According to rVV10, InSbS3 (Cmc21, orthorhombic) (+2.4% strain applied along the [010] axis) has a volume of 25.2 Å³/atom. At the DFT-r2SCAN level, Na3Y3PdO8 (R-3m, rhombohedral) shows a volume of 13.9 Å³/atom. At the DFT-r2SCAN level, Ca2MgPtAl3Ge2 (Amm2) shows a volume of 19.2 Å³/atom. According to DFT-r2SCAN, scandium nickel borocarbide (I4/mmm, tetragonal) has a volume of 10.0 Å³/atom. At the SevenNet-l3i5 (machine-learned potential) level, Ba3CaAg4Se2Te2F4 (I4mm, tetragonal) shows a volume of 23.7 Å³/atom. According to DFT-PBEsol, Al4Zr2C5 (R-3m, rhombohedral) (+0.75% (10-10) biaxial strain) has a volume of 12.0 Å³/atom. Measurements on unstrained Al4Zr2C5 (R3m) find a volume of 11.86 Å³/atom (diffraction). At the r2SCAN+rVV10 level, Tl4La3NpS8 (R-3m, rhombohedral) shows a volume of 28.4 Å³/atom. At the DFT-PBEsol level, TiTaIrNi5 (Pmm2, orthorhombic) (-0.5% (010) biaxial strain) shows a volume of 12.1 Å³/atom.